Computed values

1. Ni2Fe3W(PO4)6 (space group R3): r2SCAN+U magnetization M 0.00 Bohr magnetons per atom
2. rutile GeO2 (space group P42/mnm), +3.6% shear strain between [001] and [100]: DSH calculated energy gap 5.12 eV [observed: unstrained GeO2 (rutile, P42/mnm): band gap = 4.68 eV (10 K, optical absorption)]
3. RhAsTe, thin film exposing the (001) face, thickness ~12 Å, P replacing the outermost As atoms: HSE06 calculated energy gap 0.51 eV
4. BiInSe3 (space group Cmc2_1): r2SCAN and r2SCAN+rVV10 largest component of the Pockels tensor 14.2 pm/V, (n³r)_max 496 pm/V, largest electro-optic n³r normalised to the permittivity along the field 16.7 pm/V